Reported measurements

| composition | unit cell volume, experimental |
|---|---|
| Pt (fcc, Fm-3m, 4 atoms per cell, 298 K, X-ray diffraction) | 60.38 Å³, or 15.09 Å³ per atom |
| HfCr2 (Fd-3m, Z = 8) | 364 Å³, or 15.17 Å³ per atom |
| WV2O6 (trirutile, P42/mnm, Z = 2, X-ray powder diffraction) | 191 Å³, or 10.61 Å³ per atom |
| CeB2Ir2 (Fddd, Z = 8, diffraction) | 600.9 Å³, or 15.02 Å³ per atom |
| RbSnF3 (P21/c, Z = 16, 296 K, diffraction) | 1651 Å³, or 20.64 Å³ per atom |
| Mn3V2O8 (Cmce, Z = 4, diffraction) | 623.4 Å³, or 11.99 Å³ per atom |
| RbNb2PS10 (Pc, Z = 2, 293 K, diffraction) | 662.2 Å³, or 23.65 Å³ per atom |
| YPd2P2 (ThCr2Si2-type tetragonal, I4/mmm, 10 atoms per cell, 300 K, powder XRD) | 161.4 Å³, or 16.14 Å³ per atom |
| EuH6C6O8 (P-1, 42 atoms per cell, 296 K, diffraction) | 442.1 Å³, or 10.53 Å³ per atom |
| YIr4B4 (NdCo4B4 type, P42/n, 18 atoms per cell, X-ray diffraction) | 226.7 Å³, or 12.59 Å³ per atom |
| Na2Mg(NH2BH3)4 (I41/a, Z = 4) | 1100 Å³, or 8.87 Å³ per atom |
| Mg6Si7Ni16 (Fm-3m, 116 atoms per cell, powder X-ray diffraction) | 1449 Å³, or 12.49 Å³ per atom |